Computed values

Compound	Space group	System	Method	Atomic volume [Å^3/atom]	lab value
Ba-Pd compound Ba3Pd2	R-3	-	r²SCAN	36	-
PbSb (lead antimonide)	R3m	-	optB88-vdW	37	-
Sc3PtSi3	Pnma	-	r²SCAN	17	-
SrCd2F6	P-31m	-	vdW-DF-cx	16	-
RbPb2PuCl8	P-1	-	r2SCAN+U	34	-
Tl2Pb2IrO6	P-1	-	r²SCAN	18	-
CuGeSbTe	R3m	-	SevenNet-0 (machine-learned potential)	28	-
barium metatantalate	P-31m	-	LDA	15	-
Ir-Cu-Ga compound Ir5CuGa4	P4/mmm	-	r²SCAN	14	-
Sr3Ni2Cu2As4 (strontium nickel copper arsenide)	P-3m1	-	r²SCAN	21	-
YRu2Si2	Fmmm	-	HSE	16	-
SiGeSe2S2	P21	2 + 2 superlattice	rVV10	26	-
TaNb2W4Mo	R-3m	-	HSE	16	-
W-Ta-Ru compound WTaRu6	P-6m2	-	PET-MAD-S 1.6 (machine-learned potential)	14	-
NaCd2GaS4 (sodium cadmium gallium sulfide)	I-42m	-	r²SCAN	24	-
K2CuNbS4 (potassium copper niobium sulfide)	Fddd	-	PBE+D3	25	volume = 26.50 Å³/atom (diffraction)
Dy2Se2S	Pnma	-	r2SCAN+rVV10	23	-
ScAl2B28 (scandium aluminum boride)	P1	-	r²SCAN	8	-
KCa2CeBr8 (potassium calcium cerium bromide)	P2/m	-	r2SCAN+U	36	-
In2CS	P-4m2	-	HSE	21	-
Cs2UCd2As4 (cesium uranium cadmium arsenide)	C2/m	-	r2SCAN+rVV10	30	-
MnTiO3	R3c	-	r2SCAN+U	11	MnTiO3 (R-3): volume = 10.89 Å³/atom (diffraction)
ZrTa2SnC2 (zirconium tantalum tin carbide)	R3m	-	GGA-PBEsol	15	-
WTlAsO6	Ima2	-	r²SCAN	13	-